Calculated properties

According to PBEsol, Zr3Hf3C2N2 (R3) (superlattice with a 1 + 1 repeat) has a N(E) within ~0.4 eV of E_F of 0.572 states/eV per atom. According to PBEsol against the same mixture, ThOs3B2 (P6/mmm) (compare: mixture) has a PBEsol energy relative to the mixture of competing phases of 32 meV/atom. According to r2SCAN+rVV10, Co3NbO6 (R3) has a theoretical bandgap energy of 0.68 eV. At the r2SCAN+U level, CoFr2O3 (C2/m) shows a cell volume per atom of 23.6 Å^3/atom. At the PBE+D3(BJ) level, Bi substituting for Mo (next to 6 Te) in MoSeTe (P-6m2) (1 in 8) shows a ΔE_sub of 3.93 eV. At the evGW0 from PBE level, SiNH (Iba2) shows an evGW0 direct band gap of 8.18 eV. At the PBE level, RbCsTeO3 (P63) shows a density of 4.20 g/cm³, an energy relative to competing phases of 19 meV/atom and an E_coh per atom of 3.67 eV per atom. According to PBEsol, InBN2 (P-4m2) (-1% isotropic strain within the (001) plane) has a lattice parameter a of 2.887 angstrom, a length of lattice vector c of 4.677 angstrom, a density of 6.544 g/cm³, an average nearest-neighbour interatomic distance of 1.766 angstrom, a minimum distance from B to its nearest neighbors of 1.653 angstrom and a longest center-to-vertex distance in the B coordination polyhedron of 1.653 angstrom. According to HSE06, NbHfInN4 (Ima2) has a theoretical bandgap energy of 1.82 eV. At the r2SCAN+U level, Ba2CaCuCr2F14 (C2/c) shows a density of 4.60 g/cm³ and an energy relative to competing phases of -3 meV/atom. At the r2SCAN level, Co4MnLa (Cmmm) shows a density of 7.68 g/cm³, an E_coh per atom of 4.37 eV per atom and a D(E_F) of 0.70 per eV per atom. At the r2SCAN, for the best-conducting or the mean polarisation level, Ti3HfN4 (Pm-3m) shows an energy of the first plasmon for the polarisation of highest conductivity or averaged over polarisations of 2.77 eV. According to PBEsol, Au2AgSn3 (P-3m1) (on the lattice of Au2CuSn3) has a N(E) within ~0.4 eV of E_F of 0.320 states/eV per atom. At the PBE level, Nb2CAs MAX phase shows a theoretical bandgap energy of 0.00 eV. In experiments on it, the band gap is 0 eV (a metal, no gap). According to PBE+D3(BJ), a freestanding sheet of TaSSe (P63mc) (1-layer-thick film) has a cleaving energy of 0.54 J m⁻². At the r2SCAN level, HfNaCsF6 (F-43m) shows a density of 4.44 g/cm³, an energy relative to competing phases of 33 meV/atom and an E_coh per atom of 5.15 eV per atom.